DFT results

| Formula | Symmetry | Case | experiment | Method | Remark | Result |
|---|---|---|---|---|---|---|
| Sc6ZnSn2 | P-62m, #189 | - | - | r2SCAN | - | magnetic moment at the Sn site -0.06 μB |
| FePd6Bi | Fm-3m, #225 | - | - | r2SCAN | - | C11 214 GPa; C12 137 GPa; C44 74.4 GPa |
| VSn2S5Se | P3m1, #156 | on the lattice of ZrSn2S5Se | - | r²SCAN+D3(BJ) | - | magnetic moment 0.11 μ_B/atom |
| Y3InP | Pnma, #62 | - | - | r²SCAN+rVV10 | - | Y 4d orbital occupancy per atom 2.0; centre of gravity of the occupied Y 4d states with respect to the Fermi energy -1.87 eV; In 5s orbital occupancy per atom 1.2; centre of gravity of the occupied In 5s states with respect to the Fermi energy -5.41 eV; In 5p orbital occupancy per atom 2.6; centre of gravity of the occupied In 5p states with respect to the Fermi energy -1.31 eV |
| Ba4CaZr5O15 | P4/mmm, #123 | - | - | G0W0 from r²SCAN, with spin-orbit coupling where it matters, averaged at 300 K, over all directions | - | mean effective mass of conduction electrons from one-shot GW 0.685 m0 |
| Sr2Mn4PbSi3 | Amm2 | on the lattice of Sr2Mn4Si3Ge | - | BEEF-vdW | - | calculated band-gap energy 0.00 eV |
| TiTa5Sn2 | P-4m2, #115 | - | - | r2SCAN | - | volume per atom 18.4 Å^3/atom |
| Zn0.75Cd0.25TiO3 | R-3, #148 | random substitutional alloy | - | HSE06 | - | calculated energy gap including spin-orbit interaction 4.77 eV; calculated smallest direct gap 4.83 eV; calculated band gap bowing parameter 0.08 eV |
| SrLaAgSe2S | Cmcm, #63 | V_S, in the growth that favours it most | - | r²SCAN+rVV10 with HSE06 band edges | further charges may be stable | defect formation enthalpy with the Fermi energy at midgap 2.91 eV |
| CrTi2V2O8 | P1, #1 | - | - | r²SCAN+U | the magnetic order is undecided | highest magnetic moment on any atom 2.38 μB; magnetic polarization J 0.17 T; magnetic energy difference ΔE = E_other − E_FM (lowest-energy other order) -13 meV per magnetic atom |
| La2RuSe | R-3m | - | - | SOGGA | - | formation energy per atom -0.82 eV per atom |
| Ca2VO4Cl | Pbcm | - | - | r2SCAN | - | average on-site force constant of Ca 101 N/m; average on-site force constant of V 845 N/m; average on-site force constant of O 242 N/m; average on-site force constant of Cl 53 N/m |
| Ba4SrAg | P21/m, #11 | - | - | r2SCAN | elastically unstable | C46 3.6 GPa |
| GaBNP | - | neutral Ga-on-B antisite in a sheet, 32-atom cell, from the pure elements | - | PBEsol | - | formation energy 1.38 eV |
| LaBi3Ti3O12 | Pc, #7 | - | - | r2SCAN | - | average partial charge on lanthanum by Bader partitioning 2.17 e; average partial charge on bismuth by Bader partitioning 1.99 e; average partial charge on titanium by Bader partitioning 2.31 e; average partial charge on oxygen by Bader partitioning -1.26 e |
| Tl3MoF6 | R-3m, #166 | - | - | r²SCAN+U | - | absolute difference between majority- and minority-spin VBM energies 1.35 eV; width of the fully spin-polarized energy window above the CBM 0.03 eV |
| rhombohedral LaAlO3(10-14) covered by CaF2(110) | - | - | - | r²SCAN+rVV10 | - | interfacial work of separation 1.04 J m-2; shortest interatomic distance across the interface 2.27 Å; interface dipole Δ -1.62 eV |
| In2Al4P5Sb | P3m1, #156 | In_i×, 36-atom cell, from the pure elements | - | PET-OMat-S (machine-learned potential) | - | formation energy 2.79 eV |
| infinite-layer NdNiO2 | - | - | - | r²SCAN+U | - | Re ε_r at 633 nm wavelength 4.9; ε_2 at 633 nm 1.8 |
| K3NbSe4 | Pnma, #62 | H_i, in the growth that favours it most | - | r²SCAN+rVV10 with HSE06 band edges | - | defect formation energy at the valence band maximum (q = +1) 0.45 eV; defect formation energy at the valence band maximum (q = 0) 2.18 eV; defect formation energy at the valence band maximum (q = -1) 3.61 eV |
| Zr4CuSi4 | C2/m | - | - | r2SCAN | - | N_4d(E_F) of Zr in states/(eV·Zr atom) 0.62; N_3d(E_F) of Cu in states/(eV·Cu atom) 0.14; N_3p(E_F) of Si in states/(eV·Si atom) 0.10 |
| Co2FeSn | Pmn21, #31 | - | Co2FeSn (Fm-3m): saturation moment per atom 1.295 μB (film, 5 K, magnetometry) | r2SCAN | - | magnetic moment 0.00 μ_B/atom |
| NiTi(PO4)2 | R3, #146 | - | - | r²SCAN+U | - | energy above the hull (EAH) 23 meV per atom; density ρ 3.44 g/cm³ |
| Ti6PtAs2 | P-62m, #189 | - | - | r2SCAN | - | bare intraband plasma frequency ħω_p 3.15 eV; lowest principal unscreened plasma frequency 2.08 eV; lowest plasmon energy 17.70 eV; LSPR quality factor −ε′/ε″ (λ = 633 nm) 0.16; percentage of solar radiation absorbed by an opaque slab 41 %; luminous transmittance of a 10 nm thick film 23 % |